MgCu4Zn2Ga [P4/mmm]
functional: GGA-PBEsol
wavenumber of the lowest-lying optical phonon at the Brillouin zone centre (negative if imaginary): 39.87 1/cm

2H-SnS2
functional: rev-vdW-DF2
wavenumber of the lowest-lying optical phonon at the Brillouin zone centre (negative if imaginary): 194.2 1/cm
average lattice thermal conductivity at 300 K: 9.502 W m-1 K-1
in-plane (⊥ c) lattice thermal conductivity at 300 K: 13.18 W m-1 K-1
average lattice thermal conductivity of the isotopically pure crystal at 300 K: 9.688 W m-1 K-1
expt.: SnS2 (P-3m1): thermal conductivity 3.45 W/(m K) (nanostructure, 16 nm, in the basal plane, 295 K, microfabricated thermoelectric measurement platform)